DFT results

We ran LDA on ScAlCl6 in R3, rhombohedral and found that its V/N is 22 A^3/atom.
We ran r²SCAN-L on HfPd4Al3 in R-3m and found that its V/N is 15 A^3/atom.
We ran r²SCAN on TiNi4Ga3 in P4/mmm, tetragonal and found that its V/N is 12 A^3/atom.
When NiSnO3 (nickel stannate) in R-3, rhombohedral (-1.5% uniaxial strain along [11-20]) is calculated with rigid-ion Morse (force field), the V/N is 11 A^3/atom.
We ran r²SCAN+D3(BJ) on ScAl2Ga2N5 in R3m, rhombohedral and found that its V/N is 11 A^3/atom.
We ran GGA-PBEsol on AuIn5S4Se4 in P-42m and found that its V/N is 26 A^3/atom.
We ran r²SCAN+U on a random solid solution of (FexCr1−x)2O3 (x = 0.25) in R-3c, rhombohedral and found that its V/N is 10 A^3/atom.
When K2CdCl2Br2 in I4/mmm, tetragonal is calculated with PET-OMat-S+D3(BJ) (machine-learned potential), the V/N is 32 A^3/atom.
When Mo4Ir in I4/m is calculated with PET-OMat-S (machine-learned potential), the V/N is 16 A^3/atom.
When HfZr2C2 in Immm, orthorhombic is calculated with r²SCAN, the V/N is 15 A^3/atom.
When CdZnGe2P4 in I-4, tetragonal is calculated with r²SCAN, the V/N is 21 A^3/atom.
We ran GGA-PBEsol on Mn3V2O8 (manganese orthovanadate) in P-1, triclinic and found that its V/N is 13 A^3/atom. When Mn3V2O8 (Cmce) is measured, the volume is 11.96 Å³/atom (153 K, diffraction).
When SnPt2S3Se3 in P3m1, trigonal (-0.8% biaxial strain in the (0001) plane) is calculated with HSE06+D3, the V/N is 21 A^3/atom.
We ran r²SCAN+D3(BJ) on CS2 (carbon disulfide) in Pa-3, cubic (+1.6% biaxial strain in the (001) plane) and found that its V/N is 27 A^3/atom.
When ZrAu2 in I4/mmm, tetragonal is calculated with revPBE, the V/N is 19 A^3/atom.
When Ag2TiI6O18 in R-3, rhombohedral is calculated with r²SCAN, the V/N is 14 A^3/atom. Experiment gives it a volume of 14.42 Å³/atom (293 K, diffraction).
We ran r²SCAN on Mo3Mn8Ru in P3m1, trigonal and found that its V/N is 13 A^3/atom.
We ran r²SCAN+D3(BJ)-ATM on W2Ru2GeSi7 in P4mm, tetragonal and found that its V/N is 13 A^3/atom.
When In2MoS2 in P6_3/mmc, hexagonal is calculated with vdW-DF-cx, the V/N is 21 A^3/atom.
When MnSnVF6 in P-31c, trigonal is calculated with r²SCAN+U, the V/N is 15 A^3/atom.
We ran mBEEF on Ca6SnSe2S6 in Fm-3m, cubic and found that its V/N is 26 A^3/atom.
When Mg12SbTe10I in Pmm2, orthorhombic is calculated with r²SCAN+rVV10, the V/N is 33 A^3/atom.
When Ba2AlSi in P21/m is calculated with r²SCAN, the V/N is 35 A^3/atom.
We ran r²SCAN on Sc10Sn3Te3 in P-62m, hexagonal and found that its V/N is 23 A^3/atom.